Simulation summary

PET-OMat-S (machine-learned potential) predicts that TaNbCo₆ (Fm-3m, #225) has an atomic volume of 12.1 Å³ per atom.
r²SCAN predicts that Au₅Sn₆ (C2/m, #12) has an atomic volume of 25.0 Å³ per atom.
rev-vdW-DF2 gives Zr₈Mo₁₅O₆₀(SO₄) (Cm, #8) an atomic volume of 16.3 Å³ per atom.
r²SCAN+rVV10 predicts that Zr₂TeSe₆ (C2/m, #12) has an atomic volume of 27.1 Å³ per atom.
r²SCAN predicts that BaAg8 (I4/m) has an atomic volume of 23.3 Å³ per atom.
HSE gives BeCdHgSe₃ (P3m1, #156) (+1% biaxial strain in the (0001) plane) an atomic volume of 25.4 Å³ per atom.
PET-OMAD-S (machine-learned potential) predicts that Ag2In2SSe3 (C2) has an atomic volume of 26.3 Å³ per atom.
r²SCAN gives sodalite-type C4A3 an atomic volume of 14.8 Å³ per atom. In experiments on Ca4Al6O13 (I-43m), the volume is 15.12 Å³/atom (diffraction).
r²SCAN gives CaScAsO (Pmma) an atomic volume of 20.6 Å³ per atom.
r²SCAN gives Ca₂IrPd₃Si₄ (P-4m2, #115) an atomic volume of 17.1 Å³ per atom.
r²SCAN predicts that Zr₄Rh₁₂P (Im-3m, #229) has an atomic volume of 15.2 Å³ per atom.
rev-vdW-DF2 predicts that 1T-VSeS has an atomic volume of 18.1 Å³ per atom.
GGA-PBEsol predicts that ZrIr8 (I4/mmm) has an atomic volume of 14.7 Å³ per atom.
r²SCAN predicts that La₃WN₅ (I4/mcm, #140) has an atomic volume of 15.8 Å³ per atom.
SG4 predicts that YLuLa₂O₆ (P-3m1, #164) has an atomic volume of 16.4 Å³ per atom.
r²SCAN gives Ti₃Sn₂O₈ (R32, #155) an atomic volume of 16.1 Å³ per atom.
r²SCAN predicts that Co₂PtAl₃ (P-3m1, #164) has an atomic volume of 12.6 Å³ per atom.
r²SCAN+rVV10 gives SrTa₂S₅O (Cm, #8) (-1% uniaxial strain along [001]) an atomic volume of 21.8 Å³ per atom.
r²SCAN gives SrAcOsO6 (P-31c) an atomic volume of 15.5 Å³ per atom.
GGA-PBEsol predicts that Hf₃IrPdIn₃ (P-6, #174) (+1% biaxial strain in the (11-20) plane) has an atomic volume of 19.7 Å³ per atom.
r²SCAN predicts that Ti2VIr (P42/mmc) has an atomic volume of 14.8 Å³ per atom.
r²SCAN+U predicts that TlCeIn₂Cl₆ (R3, #146) has an atomic volume of 34.1 Å³ per atom.
SevenNet-0 (machine-learned potential) gives Al2Si2S3O3 (P1) an atomic volume of 14.8 Å³ per atom.
r²SCAN predicts that MoCo₂Pt (I-4m2, #119) has an atomic volume of 13.1 Å³ per atom.
r²SCAN predicts that TiMn₄Mo (F-43m, #216) has an atomic volume of 12.2 Å³ per atom.
r²SCAN+rVV10 predicts that Pd₂S₃ (R-3m, #166) has an atomic volume of 17.3 Å³ per atom.
r²SCAN gives SrGaF5 (C2/c) an atomic volume of 15.5 Å³ per atom.
r²SCAN predicts that Re₂Os₄Ir (P6₃/mmc, #194) has an atomic volume of 14.2 Å³ per atom.
BEEF-vdW predicts that IrSeBr (Pmmn) has an atomic volume of 26.1 Å³ per atom.
r²SCAN+rVV10 predicts that Hg₅(SO₄)S₄ (P1, #1) has an atomic volume of 19.7 Å³ per atom.
r²SCAN gives Fe₂CoRhN (P4/mmm, #123) an atomic volume of 11.1 Å³ per atom.
vdW-DF-cx gives Na₂Ti₂Sb₂O (I4/mmm, #139) an atomic volume of 20.1 Å³ per atom. Measurements on it find a volume of 20.40 Å³/atom (diffraction).